Laboratory data

compound & method & unit-cell volume [Å³] \\
\hline
Rb2PbO3 (Cmc21, Z = 4) & experiment & 488 \\
Cr (γ (A12), I-43m, 58 atoms per cell, electrolytic) & experiment & 663 \\
CsDyH2C2SO9 (P21/c, 64 atoms per cell, 273 K, diffraction) & experiment & 863 \\
Na2Tm2B2TeO10 (P21/c, 34 atoms per cell, 293 K, diffraction) & experiment & 402 \\
Ti2N (β, TiO2 type, P42/mnm, Z = 2) & experiment & 74 \\
NaP (P212121, Z = 8, diffraction) & experiment & 346 \\
MgCd3Se4O12 (P-1, 40 atoms per cell, 298 K, diffraction) & experiment & 589 \\
NaO2 (Pa-3, Z = 4, X-ray diffraction) & experiment & 163 \\
Al2SiO5 (P-1, 32 atoms per cell, diffraction) & experiment & 294 \\
ZnMo6Se8 (Chevrel phase, rhombohedral, R-3, 45 atoms per cell, hexagonal axes) & experiment & 910 \\
Tb3Cu4Sn4 (Immm, 22 atoms per cell, powder diffraction) & experiment & 451 \\
Ca3Be2P4H10O20 (P-1, 39 atoms per cell, diffraction) & experiment & 384 \\
K2BiPWO8 (Ibca, 104 atoms per cell, 293 K, diffraction) & experiment & 1730 \\
BS (rhombohedral r-BS, R-3m, hexagonal axes, 12 atoms per cell, hexagonal setting, powder X-ray diffraction) & experiment & 165 \\
Ir2P (cubic, Fm-3m, 12 atoms per cell) & experiment & 170 \\
PtMo3 (Pm-3n, 8 atoms per cell) & experiment & 124 \\
LiIn (Fd-3m, 16 atoms per cell) & experiment & 312 \\
Li2WO4 (R-3, hexagonal axes, 126 atoms per cell, diffraction) & experiment & 1720 \\
C2H6AlCl3Te (Pbcm, Z = 4, single crystal, 100 K, single-crystal X-ray diffraction) & experiment & 862 \\
GaP (zincblende, F-43m, Z = 4, 298 K) & experiment & 162 \\
MoTe2 (hexagonal, P63/mmc, Z = 2) & experiment & 150 \\
Tl (bcc, Im-3m, 2 atoms per cell, form stable above 230 C) & experiment & 58 \\
CaMn2O4 (orthorhombic postspinel, Pbcm, Z = 4, 300 K, Pbcm setting, powder XRD) & experiment & 305 \\
IrSe2 (Pnma, Z = 8, diffraction) & experiment & 464 \\